At the DFT-r2SCAN level, cubic Pt3Pb (Pm-3m) (keeping the Pt3Al lattice) shows a softest optical mode frequency at q = 0 (negative if unstable) of 126.8 cm-1.

At the DFT-HSE06 level, tetragonal BaSrCa2P2O (I4mm) (-0.5% [001] uniaxial strain) shows a softest optical mode frequency at q = 0 (negative if unstable) of 82.52 cm-1.

According to DFT (LDA), monoclinic GeSbTe3 (P21/m) has a softest optical mode frequency at q = 0 (negative if unstable) of 42.08 cm-1.

According to PET-MAD-S 1.6 (machine-learned potential), orthorhombic MgAg2SiSe4 (Pmn21) has a softest optical mode frequency at q = 0 (negative if unstable) of 25.83 cm-1.

According to DFT-HSE06, orthorhombic LaYAuGe (Amm2) has a softest optical mode frequency at q = 0 (negative if unstable) of 74.30 cm-1.

At the DFT-HSE06 level, monoclinic Mg3HfTi2N6 (C2/m) shows a softest optical mode frequency at q = 0 (negative if unstable) of 42.53 cm-1.

At the DFT-HSE06 level, hcp ruthenium (P63/mmc) (+1.5% [0001] uniaxial strain) shows a softest optical mode frequency at q = 0 (negative if unstable) of 199.7 cm-1.

At the DFT-HSE06 level, stannite Cu2ZnSiTe4 (I-42m) (at 1.5 GPa) shows a softest optical mode frequency at q = 0 (negative if unstable) of 53.54 cm-1.

At the EAM (force field) level, hcp iron shows a softest optical mode frequency at q = 0 (negative if unstable) of 108.0 cm-1.

At the SevenNet-0 (machine-learned potential) level, orthorhombic NiCuIn (Imma) shows a softest optical mode frequency at q = 0 (negative if unstable) of -36.59 cm-1.

According to PET-OMat-S (machine-learned potential), orthorhombic PtPd2 (Cmcm) (-1.5% [001] uniaxial strain) has a softest optical mode frequency at q = 0 (negative if unstable) of 96.38 cm-1.

According to DFT-r2SCAN, MgCoGe (P4/nmm) (-0.75% biaxial strain in the (001) plane) has a softest optical mode frequency at q = 0 (negative if unstable) of 148.0 cm-1.

According to DFT-PBEsol, monoclinic Mg4BiAsN6 (Cm) has a softest optical mode frequency at q = 0 (negative if unstable) of 128.9 cm-1.

According to DFT-PBEsol, tetragonal CuHg2GaSe4 (I-4) has a softest optical mode frequency at q = 0 (negative if unstable) of 29.66 cm-1, a κ_l,avg (300 K) of 1.594 W m-1 K-1, a basal-plane (⊥ c) lattice thermal conductivity at T = 300 K of 1.643 W m-1 K-1, a κ_L along the c axis at 300 K of 1.497 W m-1 K-1 and an average lattice thermal conductivity of the isotopically pure crystal at 300 K of 1.599 W m-1 K-1.

At the DFT (LDA) level, rhombohedral Sb2S2Se (R-3m) (under biaxial strain of -1.5% in the (0001) plane) (remark: doubtful: it relaxed to a cell whose proportions differ from the given one's by over 8%) shows a softest optical mode frequency at q = 0 (negative if unstable) of 65.10 cm-1.

At the MACE-MPA-0 (machine-learned potential) level, orthorhombic TiNbSi4C6 (Pmm2) shows a softest optical mode frequency at q = 0 (negative if unstable) of 86.68 cm-1.

According to PET-OMat-S (machine-learned potential), orthorhombic Ba2AlSi3 (Imm2) has a softest optical mode frequency at q = 0 (negative if unstable) of 91.57 cm-1.

According to SG4, rutile lead dioxide (under biaxial strain of +0.5% in the (110) plane) has a softest optical mode frequency at q = 0 (negative if unstable) of 28.89 cm-1.

According to DFT-PBEsol, orthorhombic TiPt4Al (Cmmm) (under biaxial strain of +1% in the (001) plane) has a softest optical mode frequency at q = 0 (negative if unstable) of 60.23 cm-1.

At the DFT-PBEsol level, trigonal Ga2AlAs3 (P31m) shows a softest optical mode frequency at q = 0 (negative if unstable) of 57.86 cm-1.

According to PET-OMat-S (machine-learned potential), 1T-palladium diselenide has a softest optical mode frequency at q = 0 (negative if unstable) of 119.9 cm-1.

At the rev-vdW-DF2 level, 2H-WSe2 (P63/mmc) shows a softest optical mode frequency at q = 0 (negative if unstable) of 22.32 cm-1, a κ_l,avg (300 K) of 34.91 W m-1 K-1, a basal-plane (⊥ c) lattice thermal conductivity at T = 300 K of 51.22 W m-1 K-1, a κ_L along the c axis at 300 K of 2.282 W m-1 K-1 and an average lattice thermal conductivity of the isotopically pure crystal at 300 K of 37.42 W m-1 K-1. When it is measured, the thermal conductivity is 40 W/(m K) (in the basal plane, 295 K, time-domain thermoreflectance) and the thermal conductivity is 2.2 W/(m K) (along c, 295 K, time-domain thermoreflectance).

At the EAM (force field) level, monoclinic W3Cu2Al4 (C2/m) shows a softest optical mode frequency at q = 0 (negative if unstable) of 40.07 cm-1.

According to DFT-PBEsol, monoclinic SnTaNbO6 (Cm) (under biaxial strain of +0.5% in the (001) plane) has a softest optical mode frequency at q = 0 (negative if unstable) of -70.97 cm-1.

According to PET-MAD-S 1.6 (machine-learned potential), cristobalite-type boron arsenate (I-4) (+2.4% biaxial strain parallel to (110), zero out-of-plane strain) has a softest optical mode frequency at q = 0 (negative if unstable) of 197.9 cm-1.

At the DFT-PBEsol level, MgHgSe2 (P3m1) shows a softest optical mode frequency at q = 0 (negative if unstable) of 19.84 cm-1.

According to DFT-HSE06, rhombohedral La2TeS (R-3m) has a softest optical mode frequency at q = 0 (negative if unstable) of 106.8 cm-1.

According to GFN1-xTB (tight binding), trigonal Ge5Si2C (P3m1) (+1.5% [11-20] uniaxial strain) has a softest optical mode frequency at q = 0 (negative if unstable) of 48.93 cm-1.

According to DFT-HSE06, BaCuIn5 (P4/mmm) has a softest optical mode frequency at q = 0 (negative if unstable) of 11.83 cm-1.

According to SevenNet-l3i5 (machine-learned potential), tetragonal SrAgPtSi2 (I-4m2) has a softest optical mode frequency at q = 0 (negative if unstable) of 74.33 cm-1.

At the DFT-PBEsol level, tetragonal V3Re (P4/mmm) shows a softest optical mode frequency at q = 0 (negative if unstable) of 156.1 cm-1.

At the DFT-r2SCAN level, Ca3AsClBr2 (P4/mmm) shows a softest optical mode frequency at q = 0 (negative if unstable) of 42.18 cm-1, an average high-frequency dielectric constant of 4.381, a direction-averaged n(0) of 2.093 and a Δn (n_e − n_o) of 0.042.